{"compound": "In2NP", "space_group": "R3m", "method": "PBEsol", "S(298.15 K) [J/(mol K)]": 114.92}
{"compound": "WVSi4", "space_group": "P4/mmm", "method": "PET-OMAD-S (machine-learned potential)", "S(298.15 K) [J/(mol K)]": 124.08}
{"compound": "AlB2-type zirconium diboride (ZrB2)", "space_group": "P6/mmm", "system": "P = 10 GPa", "method": "PET-OMAD-S (machine-learned potential)", "S(298.15 K) [J/(mol K)]": 35.52, "experiment": "ZrB2 (P6/mmm) at ambient pressure: standard entropy 35.9 J/(mol K) (298 K)"}
{"compound": "delafossite CuGaO2", "space_group": "R-3m", "system": "at 10 GPa", "method": "PET-OMAD-S (machine-learned potential)", "S(298.15 K) [J/(mol K)]": 81.24, "experiment": "CuGaO2 (R-3m) at ambient pressure: standard entropy 83.3 J/(mol K) (298 K)"}
{"compound": "Rb2PdC2", "space_group": "P-3m1", "method": "PET-OMAD-S (machine-learned potential)", "S(298.15 K) [J/(mol K)]": 190.35}
{"compound": "wurtzite aluminum nitride (AlN)", "space_group": "P6_3mc", "system": "P = 20 GPa", "method": "PBEsol", "S(298.15 K) [J/(mol K)]": 19.300, "experiment": "AlN (P63mc) at ambient pressure: standard entropy 20.2 J/(mol K) (298.15 K, evaluated compilation)"}
{"compound": "ordered In0.5Al0.5Sb", "space_group": "P3m1", "method": "PBEsol", "S(298.15 K) [J/(mol K)]": 78.26}
{"compound": "InAl2As3", "space_group": "P3m1", "method": "PBEsol", "S(298.15 K) [J/(mol K)]": 189.96}
{"compound": "GaBP2", "space_group": "R3m", "method": "PBEsol", "S(298.15 K) [J/(mol K)]": 73.44}
{"compound": "wurtzite silicon carbide (SiC)", "method": "PBEsol", "S(298.15 K) [J/(mol K)]": 17.236, "experiment": "SiC (α, P63mc): standard entropy 16.602 J/(mol K) (298 K)"}
{"compound": "NaMgAs", "space_group": "P4/nmm", "method": "PET-OMAD-S (machine-learned potential)", "S(298.15 K) [J/(mol K)]": 104.16}
{"compound": "ordered Ga0.75Al0.25P", "space_group": "R3m", "method": "PBEsol", "S(298.15 K) [J/(mol K)]": 49.50}
{"compound": "TaMo2", "space_group": "I4/mmm", "method": "PET-OMAD-S (machine-learned potential)", "S(298.15 K) [J/(mol K)]": 92.43}
{"compound": "WSi", "space_group": "P-6m2", "method": "PBEsol", "S(298.15 K) [J/(mol K)]": 50.98}
{"compound": "AlBNSb", "space_group": "R3m", "method": "PET-OMAD-S (machine-learned potential)", "S(298.15 K) [J/(mol K)]": 69.24}
{"compound": "K2PdC2", "space_group": "P-3m1", "method": "PBEsol", "S(298.15 K) [J/(mol K)]": 165.15}
{"compound": "YScIn2N4", "space_group": "R-3m", "method": "PET-OMAD-S (machine-learned potential)", "S(298.15 K) [J/(mol K)]": 173.28}
{"compound": "KInTe2", "space_group": "I4/mcm", "method": "PBEsol", "S(298.15 K) [J/(mol K)]": 190.24}
{"compound": "Pb3STe2", "space_group": "P-3m1", "method": "PBEsol", "S(298.15 K) [J/(mol K)]": 308.94}
{"compound": "wurtzite BAs", "space_group": "P63mc", "method": "PBE", "S(298.15 K) [J/(mol K)]": 32.14, "experiment": "BAs (F-43m): standard entropy 31.5 J/(mol K) (298 K)"}
{"compound": "BeHfSi", "space_group": "P6_3/mmc", "method": "PET-OMAD-S (machine-learned potential)", "S(298.15 K) [J/(mol K)]": 62.40}
{"compound": "hcp silver (Ag)", "space_group": "P6_3/mmc", "method": "PBEsol", "S(298.15 K) [J/(mol K)]": 41.61, "experiment": "Ag (native silver, Fm-3m): standard entropy 42.55 J/(mol K) (298 K)"}
{"compound": "anti-CdCl2-type cesium oxide (Cs2O)", "system": "P = 3 GPa", "method": "PBEsol", "S(298.15 K) [J/(mol K)]": 132.84, "experiment": "Cs2O (R-3m) at ambient pressure: standard entropy 35.1 cal/(mol K) (298 K)"}
{"compound": "AlB2-type titanium diboride (TiB2)", "system": "P = 2.5 GPa", "method": "PBEsol", "S(298.15 K) [J/(mol K)]": 26.646, "experiment": "TiB2 (AlB2 type, P6/mmm) at ambient pressure: standard entropy 28.49 J/(mol K) (298 K)"}